Simulation summary

Task: estimate the r2SCAN result for SrPd9Pt3 (space group C2/m, monoclinic).
Answer: energy above hull (E_hull) 57 meV per atom, atomization energy per atom 4.49 eV atom⁻¹, DOS at EF 1.16 per eV per atom, unrenormalised electronic heat capacity coefficient 35.6 mJ/(mol K²), crystal density 12.42 g/cm³ and SOC-corrected formation energy -0.206 eV atom⁻¹

Q: What does r2SCAN+rVV10 give for K8Bi2Se (space group Immm, orthorhombic)?
A: The constant-volume heat capacity at 50 K is 172 J/(mol K), the constant-volume heat capacity at 100 K is 239 J/(mol K), the constant-volume heat capacity at 200 K is 265 J/(mol K), the constant-volume heat capacity at 298 K is 270 J/(mol K), the constant-volume heat capacity at 600 K is 273 J/(mol K) and the constant-volume heat capacity at 1000 K is 274 J/(mol K).

Task: estimate the r2SCAN result for YNi2Zn9 (space group I41/amd, tetragonal).
Answer: energy above hull (E_hull) 25 meV per atom, atomization energy per atom 2.51 eV atom⁻¹, DOS at EF 0.56 per eV per atom, unrenormalised electronic heat capacity coefficient 15.8 mJ/(mol K²) and crystal density 7.61 g/cm³

Q: What does r2SCAN give for YAuO (space group P4/nmm, tetragonal)?
A: The energy above hull (E_hull) is 49 meV per atom, the atomization energy per atom is 5.90 eV atom⁻¹, the DOS at EF is 0.05 per eV per atom, the unrenormalised electronic heat capacity coefficient is 0.33 mJ/(mol K²), the crystal density is 9.39 g/cm³ and the SOC-corrected formation energy is -2.425 eV atom⁻¹.

Q: What does r2SCAN give for Ca2Ru2Ge2C (space group C2/m)?
A: The energy above hull (E_hull) is 0.0 meV per atom, the atomization energy per atom is 5.16 eV atom⁻¹, the DOS at EF is 0.34 per eV per atom, the unrenormalised electronic heat capacity coefficient is 5.67 mJ/(mol K²) and the crystal density is 5.76 g/cm³.

Q: What does PBEsol+DMFT give for NbHfCN (space group R3m, rhombohedral)?
A: The Sommerfeld coefficient γ is 3.484 mJ/(mol K²).

Task: estimate the r2SCAN result for NdCrOSe2 (space group C2/m, monoclinic).
Answer: energy above hull (E_hull) 0.0 meV per atom, DOS at EF 0.06 per eV per atom, unrenormalised electronic heat capacity coefficient 0.75 mJ/(mol K²), crystal density 6.62 g/cm³ and μ_net without 4f moments 0.00 μB per formula unit

Task: estimate the r2SCAN+U result for Cs4Ag3CuF12 (space group Im-3m, cubic).
Answer: energy above hull (E_hull) 8 meV per atom, DOS at EF 0.13 per eV per atom, unrenormalised electronic heat capacity coefficient 6.0 mJ/(mol K²) and crystal density 5.64 g/cm³

Task: estimate the r2SCAN result for Mg6GaO8 (space group Fm-3m, cubic).
Answer: constant-volume heat capacity at 50 K 12 J/(mol K), constant-volume heat capacity at 100 K 74 J/(mol K), constant-volume heat capacity at 200 K 213 J/(mol K), constant-volume heat capacity at 298 K 285 J/(mol K), constant-volume heat capacity at 600 K 348 J/(mol K) and constant-volume heat capacity at 1000 K 364 J/(mol K)

Task: estimate the r2SCAN+rVV10 result for K5CuSb2 (space group R-3m).
Answer: 50 K vibrational entropy 78.4 J/(mol K), 100 K vibrational entropy 178.4 J/(mol K), 200 K vibrational entropy 304.0 J/(mol K), 298 K vibrational entropy 380.8 J/(mol K), 600 K vibrational entropy 518.4 J/(mol K) and 1000 K vibrational entropy 620.0 J/(mol K)

Task: estimate the r2SCAN result for Bi2MgHfO6 (space group R3, rhombohedral).
Answer: 50 K vibrational entropy 27 J/(mol K), 100 K vibrational entropy 75 J/(mol K), 200 K vibrational entropy 166 J/(mol K), 298 K vibrational entropy 241 J/(mol K), 600 K vibrational entropy 397 J/(mol K) and 1000 K vibrational entropy 520 J/(mol K)

Task: estimate the r2SCAN result for BaMgSn3 (space group I4mm, tetragonal).
Answer: energy above hull (E_hull) 73 meV per atom, atomization energy per atom 3.13 eV atom⁻¹, DOS at EF 0.38 per eV per atom, unrenormalised electronic heat capacity coefficient 4.50 mJ/(mol K²), crystal density 5.53 g/cm³ and SOC-corrected formation energy -0.427 eV atom⁻¹

Task: estimate the PBEsol+DMFT result for Zr4MoN4 (space group I4/m, tetragonal) (-1.5% biaxial strain parallel to (001)).
Answer: Sommerfeld coefficient γ 4.707 mJ/(mol K²)

Task: estimate the PBEsol+DMFT result for the (111) facet of β-Co (thickness t = 4.0 Å).
Answer: Sommerfeld coefficient γ 18.93 mJ/(mol K²)

Q: What does r2SCAN give for TbS2 (space group P21/c)?
A: The constant-volume heat capacity at 50 K is 18.3 J/(mol K), the constant-volume heat capacity at 100 K is 41.4 J/(mol K), the constant-volume heat capacity at 200 K is 62.1 J/(mol K), the constant-volume heat capacity at 298 K is 68.4 J/(mol K), the constant-volume heat capacity at 600 K is 73.2 J/(mol K) and the constant-volume heat capacity at 1000 K is 74.1 J/(mol K).

Q: What does r2SCAN give for Pb3(AsO4)2 (space group P21/c, monoclinic)?
A: The 50 K vibrational entropy is 62 J/(mol K), the 100 K vibrational entropy is 146 J/(mol K), the 200 K vibrational entropy is 274 J/(mol K), the 298 K vibrational entropy is 369 J/(mol K), the 600 K vibrational entropy is 566 J/(mol K) and the 1000 K vibrational entropy is 724 J/(mol K).

Task: estimate the PBEsol result for HfSnO4 (space group P21/m, monoclinic).
Answer: lowest optical phonon frequency at Γ (imaginary shown as negative) 78.11 cm⁻¹, mean linear expansion coefficient α at 300 K 7.881 ×10⁻⁶ K⁻¹, overall Grueneisen parameter (T = 300 K) 1.369, constant-pressure heat capacity at 300 K 114.60 J/(mol K) and 298.15 K entropy 115.32 J/(mol K)

Q: What does r2SCAN give for Ni13In9 with Co on 1 of 13 Ni sites and Pb on 1 of 9 In sites?
A: The excess volume relative to the pure elements is -14.49 %, the formation energy is -0.0694 eV/atom and the energy above the convex hull of competing phases is 0.0923 eV/atom.

Q: What does r2SCAN give for monoclinic Dy2O3?
A: The constant-volume heat capacity at 50 K is 21.0 J/(mol K), the constant-volume heat capacity at 100 K is 48.0 J/(mol K), the constant-volume heat capacity at 200 K is 84.5 J/(mol K), the constant-volume heat capacity at 298 K is 102.0 J/(mol K), the constant-volume heat capacity at 600 K is 118.0 J/(mol K) and the constant-volume heat capacity at 1000 K is 122.0 J/(mol K).
In the lab, Dy2O3 (Ia-3) shows a heat capacity of 116.3 J/(mol K) (298.15 K, evaluated compilation).

Task: estimate the PET-OMAD-S (machine-learned potential) result for TaNbC2 (space group Pmmn, orthorhombic).
Answer: lowest optical phonon frequency at Γ (imaginary shown as negative) 85.17 cm⁻¹, mean linear expansion coefficient α at 300 K 6.341 ×10⁻⁶ K⁻¹, overall Grueneisen parameter (T = 300 K) 1.964, constant-pressure heat capacity at 300 K 75.32 J/(mol K) and 298.15 K entropy 87.44 J/(mol K)

Q: What does PBEsol+DMFT give for Ni5Ir (space group P4/mmm, tetragonal)?
A: The Sommerfeld coefficient γ is 67.08 mJ/(mol K²).

Q: What does r2SCAN+U give for Sc2GaVO6 (space group R3, rhombohedral)?
A: The 50 K vibrational entropy is 5 J/(mol K), the 100 K vibrational entropy is 29 J/(mol K), the 200 K vibrational entropy is 101 J/(mol K), the 298 K vibrational entropy is 168 J/(mol K), the 600 K vibrational entropy is 318 J/(mol K) and the 1000 K vibrational entropy is 440 J/(mol K).

Task: estimate the PBEsol+DMFT result for Ti3WRu3Co (space group P4mm).
Answer: Sommerfeld coefficient γ 34.104 mJ/(mol K²)

Q: What does r2SCAN+rVV10 give for ReO2F3 (space group P21/c)?
A: The 50 K vibrational entropy is 17.4 J/(mol K), the 100 K vibrational entropy is 45.0 J/(mol K), the 200 K vibrational entropy is 97.2 J/(mol K), the 298 K vibrational entropy is 138.0 J/(mol K), the 600 K vibrational entropy is 225.6 J/(mol K) and the 1000 K vibrational entropy is 297.6 J/(mol K).

Q: What does r2SCAN give for BaGaH5 (space group P21, monoclinic)?
A: The constant-volume heat capacity at 50 K is 30.8 J/(mol K), the constant-volume heat capacity at 100 K is 49.7 J/(mol K), the constant-volume heat capacity at 200 K is 73.5 J/(mol K), the constant-volume heat capacity at 298 K is 94.5 J/(mol K), the constant-volume heat capacity at 600 K is 132.3 J/(mol K) and the constant-volume heat capacity at 1000 K is 153.3 J/(mol K).

Q: What does r2SCAN give for SrNiRhSb2 (space group P4/nmm, tetragonal)?
A: The energy above hull (E_hull) is 0.0 meV per atom, the atomization energy per atom is 4.08 eV atom⁻¹, the DOS at EF is 0.59 per eV per atom, the unrenormalised electronic heat capacity coefficient is 6.95 mJ/(mol K²), the crystal density is 7.72 g/cm³ and the SOC-corrected formation energy is -0.683 eV atom⁻¹.

Task: estimate the r2SCAN result for Ca4ZnIn2 (space group R-3m, rhombohedral).
Answer: energy above hull (E_hull) 79 meV per atom, atomization energy per atom 2.46 eV atom⁻¹, DOS at EF 0.78 per eV per atom, unrenormalised electronic heat capacity coefficient 12.88 mJ/(mol K²) and crystal density 3.48 g/cm³

Task: estimate the PBEsol+DMFT result for GdCoSi3 (space group I4mm).
Answer: Sommerfeld coefficient γ 3.910 mJ/(mol K²)

Q: What does PBEsol+DMFT give for WCr2O8 (space group P-3m1, trigonal)?
A: The Sommerfeld coefficient γ is 10.99 mJ/(mol K²).

Q: What does PBEsol+DMFT give for PbRuO3 (space group P63mc, hexagonal)?
A: The Sommerfeld coefficient γ is 19.905 mJ/(mol K²).

Task: estimate the PBEsol+DMFT result for TiB (space group Pnma) (+2.4% biaxial strain in the (010) plane).
Answer: Sommerfeld coefficient γ 2.810 mJ/(mol K²)
In the lab, unstrained TiB (Pnma) shows a Sommerfeld coefficient of 2.96 mJ/(mol K²).

Q: What does PBEsol give for Y3ScS4 (space group Pm-3m, cubic)?
A: The mean linear expansion coefficient α at 300 K is 12.01 ×10⁻⁶ K⁻¹, the overall Grueneisen parameter (T = 300 K) is 1.933, the constant-pressure heat capacity at 300 K is 188.24 J/(mol K) and the 298.15 K entropy is 236.08 J/(mol K).